Calculated properties

We ran r2SCAN+rVV10 on C9H12Cu2N8O3 [No. 2] and found that its atomic volume is 10 A^3/atom. We ran PBEsol on Pt3Ag2Cu2 [No. 107] and found that its atomic volume is 14 A^3/atom. We ran r2SCAN+rVV10 on FeB-type TiSi [Pnma] and found that its atomic volume is 15 A^3/atom. We ran r2SCAN+D3(BJ) on AlSe2 [No. 205] and found that its atomic volume is 20 A^3/atom. We ran PBEsol on NaAgZnSnS4 [I-4] and found that its atomic volume is 23 A^3/atom. We ran r2SCAN on Ca6AuIn5 [No. 65] and found that its atomic volume is 27 A^3/atom. We ran r2SCAN on C14 Laves phase TaFe2 and found that its atomic volume is 14 A^3/atom. When In3AlAs2Sb2 [No. 35] is calculated with PBEsol, the atomic volume is 30 A^3/atom. We ran r2SCAN+D3(BJ) on AlSbGa2Se4Te2 [R3m] (2 + 2 superlattice) and found that its atomic volume is 26 A^3/atom. We ran r2SCAN on SrCuZn6 [No. 123] and found that its atomic volume is 18 A^3/atom. We ran r2SCAN+U on NiRuF6 [No. 148] and found that its atomic volume is 12 A^3/atom. When TiMo7 [No. 123] (-1% biaxial strain in the (001) plane) is calculated with EAM (force field), the atomic volume is 16 A^3/atom. When CdS [No. 186] is calculated with OFR2, the atomic volume is 25 A^3/atom. Measurements on CdS (F-43m) find a volume of 24.81 Å³/atom (diffraction). When KNiPaO4 [Imma] is calculated with r2SCAN+U, the atomic volume is 15 A^3/atom. We ran PET-MAD-S 1.6+D3(BJ) (machine-learned potential) on BSe [R-3m] (+1.6% biaxial strain in the (0001) plane) and found that its atomic volume is 16 A^3/atom. We ran r2SCAN+rVV10 on C16H20Br4CdN6O8 [No. 2] and found that its atomic volume is 11 A^3/atom. When Cs2Np2Se5 [No. 64] is calculated with r2SCAN+rVV10, the atomic volume is 31 A^3/atom. When GdInS2 [No. 166] is calculated with HSE06, the atomic volume is 26 A^3/atom. When Li2HPS4 [P1] (-2% uniaxial strain along [100]) is calculated with r2SCAN, the atomic volume is 19 A^3/atom. When Be4AlO4N [Imm2] is calculated with r2SCAN, the atomic volume is 8 A^3/atom. We ran r2SCAN+rVV10 on C7H5P [Pc] and found that its atomic volume is 12 A^3/atom. When ScNbF7 [No. 69] is calculated with r2SCAN+rVV10, the atomic volume is 16 A^3/atom. We ran optPBE-vdW on Mn2AlGe [I4mm] (+1% uniaxial strain along [110]) and found that its atomic volume is 14 A^3/atom. We ran rev-vdW-DF2 on H2Pb2O3 [No. 164] and found that its atomic volume is 15 A^3/atom. We ran HSE06 on Mg4Zn3CdIn4 [P-43m] and found that its atomic volume is 23 A^3/atom. We ran r2SCAN on alpha-NaVO3 [C2/c] and found that its atomic volume is 14 A^3/atom. Experiment gives NaVO3 (Cc) a volume of 13.74 Å³/atom (diffraction). When Cd3ZnO4 [No. 65] is calculated with r2SCAN, the atomic volume is 12 A^3/atom. When Ru3AlB2 [No. 25] is calculated with r2SCAN, the atomic volume is 11 A^3/atom. When cubic perovskite KMgF3 is calculated with HSE06, the atomic volume is 13 A^3/atom. Measurements on it find a volume of 12.67 Å³/atom (diffraction). We ran PBEsol on AuGaTe3 [No. 2] and found that its atomic volume is 29 A^3/atom. When AuIn3Te5 [No. 1] is calculated with r2SCAN+rVV10, the atomic volume is 34 A^3/atom. We ran r2SCAN+rVV10 on 1T-LiTiS2 [No. 164] and found that its atomic volume is 16 A^3/atom. As measured, it has a volume of 16.03 Å³/atom (diffraction).